DFT results

At the r2SCAN+rVV10 level, Pr7C3I10 [P-1] shows a N(E$_F$) with SOC of 0.21 per eV per atom.
According to DFT-HSE06, Na$_{\mathrm{i}}$ diffusion in silicon nitride [P6$_3$/m] (β-phase, charge state +1) has a migration barrier along [0 0 1] of 0.01 eV.
At the DFT-r2SCAN level, intermetallic Ta$_3$W$_2$Ti [Cmm2] shows a calculated density of 15.51 g/cm^3, a nearest-neighbor distance averaged over all atoms of 2.764 Å, a cell length a of 3.230 Å, a b-axis length of 4.602 Å, a cell parameter along the c axis of 13.80 Å and a mean Ti-site bond distance (CN = 8) of 2.838 Å.
At the HSE06+SOC level, holes in the valence band of spinel Y$_2$MgS$_4$ [Fd$\bar{3}$m] shows a maximum power factor per unit relaxation time (PF/τ) for Seebeck magnitudes ≥ 100 μV/K at 300 K of 11 ×10¹⁰ W/(m K² s).
At the HSE06+SOC level, mobile electrons in KC$_3$O$_3$ [Fddd] shows a Seebeck coefficient at 900 K and a carrier concentration of 1e+18 cm⁻³ of -796 μV/K, a Seebeck coefficient at 900 K and a carrier concentration of 1e+19 cm⁻³ of -598 μV/K, a Seebeck coefficient at 900 K and a carrier concentration of 1e+20 cm⁻³ of -400 μV/K and a Seebeck coefficient at 900 K and a carrier concentration of 1e+21 cm⁻³ of -202 μV/K.
According to DFT-r2SCAN, Mo$_3$Al$_2$C (molybdenum aluminum carbide) [P4$_1$32] (uniaxial strain ∥ [111]: +1.6%, transverse dimensions constant) has a calculated E$_{gap}$ of 0.00 eV. Experiment gives unstrained Mo3Al2C (P4132) a band gap of 0 eV (a metal, no gap).
According to PET-OMAD-S (machine-learned potential), Cd$_2$Hg$_2$ZnS$_5$ (cadmium mercury zinc sulfide) [R3m] (-1.5% (0001) biaxial strain) has an E$_{strain}$ of 3.204 meV/atom and a ⟨σ$_∥$⟩ (tension positive) of -1.451 GPa.
At the DFT-r2SCAN level, intermetallic La$_2$RuRh$_3$ [P6$_3$/mmc] shows a G-modulus of 42.2 GPa, a modulus of elasticity in tension of 115 GPa, a negative ratio of transverse to axial strain of 0.37, a calculated density of 10.2 g/cm^3, a B of 145 GPa and a universal anisotropy factor A$_U$ of 0.68.